PBEsol gives Ca2N [R-3m] (-1.5% biaxial strain in the (0001) plane) a mean atomic volume of 22.6 Å3/atom. In the lab, unstrained Ca2N (R-3m) shows a volume of 24.02 Å³/atom (298 K, diffraction).

an independent-particle absorption spectrum (r²SCAN, shifted to HSE06's gap) gives Cl2LiNSr2 [P-3m1] an optical anisotropy Δn (589 nm) of 0.008, a RI at 589 nm of 2.02 and a calculated absorption onset relative to the band gap of 0.01 eV.

r2SCAN gives CuCl [P3] (no spin) a mean atomic volume of 26.6 Å3/atom. Experiment gives CuCl (P63mc) a volume of 21.25 Å³/atom (diffraction).

r2SCAN predicts that GaIrOsZr [F-43m] has a mean atomic volume of 15.7 Å3/atom.

r2SCAN gives BaO6SnTe [P312] a mean atomic volume of 15.9 Å3/atom.

r2SCAN gives L12 LuPd3 a modulus of rigidity of 57 GPa and a modulus of elasticity in tension of 152 GPa.

r2SCAN predicts that a neutral Cd-on-Te antisite (site 2 of 3) in CdZnSeTe [Cm] (24-atom cell) has an average nearest-neighbor outward relaxation at the defect site of -0.063 Å and a largest host-atom relaxation distance of 0.826 Å.

PBEsol gives O4PmTa [P2_1/c] a Hubbard-I f-to-conduction-band excitation energy of 7.1 eV.

rSCAN predicts that cooperite (PtS) has a mean atomic volume of 18.7 Å3/atom. Experiment gives PtS (P42/mmc) a volume of 18.36 Å³/atom (diffraction).

r²SCAN+rVV10 gives 6R-I2Pb a net spin moment of 0.00 μ_B/atom.

optB86b-vdW gives Ga2GeSe2 [P3m1] a ρ of 4.96 g/cm^3 and an energy relative to competing phases of 9 meV atom⁻¹.

r²SCAN+rVV10 predicts that BaSe2 [C2/c] has an electron DOS mass of 0.81 m_e, an electron effective mass in the lightest direction of 0.13 m_e, a maximum directional electron effective mass of 5.39 m_e, a splitting between the lowest and next conduction bands at the conduction band minimum of 0.29 eV, a hole density-of-states effective mass of 3.90 m_e and a minimum eigenvalue of the hole effective-mass tensor of 0.81 m_e.

r²SCAN+rVV10 gives Bi3Mg4Na4Sb [P4mm] a ρ of 4.62 g/cm^3, an energy relative to competing phases of 1 meV atom⁻¹ and a cohesive energy of 2.40 eV/atom.

HSE06 predicts that Be4O5Pd [P4_2/mmc] has a calculated band gap of 1.93 eV.

r2SCAN gives Ir2KO6Sc [C2/m] a net spin moment of 0.00 μ_B/atom.

r2SCAN predicts that H3IrMg2 [Cmmm] has a ρ of 6.07 g/cm^3, a cohesive energy of 3.32 eV/atom and an electronic DOS g(EF) of 0.139 per eV per atom.

r²SCAN linear response gives CoNSr [P4_2/mmc] an energy width of the spin-wave dispersion from a linear-response (LR) calculation of 483 meV, a Curie-Weiss temperature from linear response of -701 K and a spin-wave velocity vsw from linear-response theory of 172.8 km/s.

r2SCAN gives CuGdMg [P-62m] a largest local moment of 7.28 μB, a magnetization of 1.44 T, an abs(P(EF)) of 7 % and an energy change from FM to the most stable non-FM ordering of 15 meV per magnetic atom. Experimentally, CuGdMg (P-62m) has a saturation moment per atom of 2.433 μB (powder, 3 K, vibrating-sample magnetometry at 80 kOe).

PBEsol gives cubic perovskite Br3CdCs a calculated band gap of 0.68 eV. Experimentally, Br3CdCs (P63/mmc) has an optical gap of 4.1 eV (experimental value quoted from earlier work).

PBEsol predicts that CdMg2 [Cmcm] has a mean atomic volume of 20.9 Å3/atom.

PBE predicts that Au2HgI4 [I4_1/a] has a ΔHf of -0.16 eV/atom.

r²SCAN+rVV10 gives Fe2MnS4 [I-42m] a ΔHf of -0.65 eV/atom.

r²SCAN+rVV10 predicts that anti-Ruddlesden-Popper Ba4OSb2 has a net spin moment of 0.00 μ_B/atom.

PBE predicts that Ga3Nb [I4/mmm] has a mean atomic volume of 16.1 Å3/atom. Measurements on it find a volume of 15.65 Å³/atom (293 K, diffraction).